{"formula": "AgCd2AlSe4", "sg": "I-42m", "xc": "r2SCAN+rVV10", "volume [Å³ per atom]": 26.3}
{"formula": "BaCdGa2Al", "sg": "I-4m2, no. 119", "xc": "HSE", "volume [Å³ per atom]": 23.9}
{"formula": "LiBeN2H5F4", "sg": "Pna21", "xc": "r²SCAN", "volume [Å³ per atom]": 8.4, "experimental value": "volume 8.61 Å³/atom (diffraction)"}
{"formula": "famatinite-type Cu3AsSe4", "xc": "OFR2", "volume [Å³ per atom]": 21.1}